Simulation summary

crystal & space group & system & experimental value & functional & remark & result \\
\hline
Fm-3m Ir(110) on F-43m GaN(110) & - & - & Ir on GaN: Schottky barrier for electrons = 1.13 eV & r²SCAN+rVV10 with HSE06 band edges & this method failed a lab check: a barrier's change between two metals on one substrate & electron Schottky barrier 0.99 eV; hole Schottky barrier 2.01 eV \\
hexagonal Fe₃ErB₂ & #191 & - & - & DFT (r2SCAN) & - & incompressibility 154 GPa \\
ZrTiS$_{4}$ & C2/m & - & - & r²SCAN+rVV10 & - & formation enthalpy -1.6 eV atom⁻¹ \\
ZrVCr & Imma & - & - & DFT (r2SCAN) & metallic, and in good metals electrons carry most of the heat & ratio of bulk modulus to shear modulus 4.15; longitudinal sound velocity v$_{L}$ 4.51 km s⁻¹; shear-wave speed c$_{s}$ 1.93 km s⁻¹; average sound velocity 2.18 km s⁻¹; Debye temperature T$_{D}$ 255 K; minimum lattice thermal conductivity 0.72 W/(m K) \\
amorphous Ta61Ti39 oxide & - & - & - & r²SCAN+rVV10 & a learned potential made the glass & high-frequency dielectric constant ε$_{∞}$ 4.71; static permittivity ε$_{s}$ 24.2 \\
Li2SrNb2O7 & Cmcm & - & - & DFT (r2SCAN) & - & theoretical electronic band gap 2.2 eV \\
Ba$_{2}$SrTi$_{2}$O$_{7}$ & I4/mmm & - & - & HSE06, of the electrons alone, at long wavelengths & - & birefringence 0.027; RI 2.140 \\
CdSb$_{2}$ & Pna2$_{1}$ & - & - & r²SCAN+rVV10 & doubtful: it includes the strain energy of another functional's geometry & formation enthalpy 0.0 eV atom⁻¹ \\
KAlVF$_{6}$ & Imma & - & - & r²SCAN+U & - & hull distance 7 meV per atom; ρ 3.06 g cm⁻³ \\
Li3GdSb2 & P-3m1 & - & - & DFT (r2SCAN) & without LO-TO splitting & ω$_{max}$(Γ) 390 cm-1 \\
CeS & Fm-3m & - & volume = 24.11 Å³/atom (diffraction) & AM05 & - & atomic volume 22 Å³/atom \\
orthorhombic strontium zirconate & Pnma & Cr-on-Zr substitution & - & hybrid DFT (HSE06) & - & 0–0 transition energy for electron capture starting from charge state 0 3.56 eV; structural relaxation energy after a defect of charge 0 captures an electron 1.13 eV; mean phonon energy of the q → q − 1 electron-capture transition with q = 0 80 meV; Huang–Rhys factor S (lower bound, electron capture, q = 0) 14.2; classical ΔE$_{b}$ for nonradiative electron capture at charge 0 1.29 eV; PL peak position for radiative electron capture by the 0 charge state 2.42 eV \\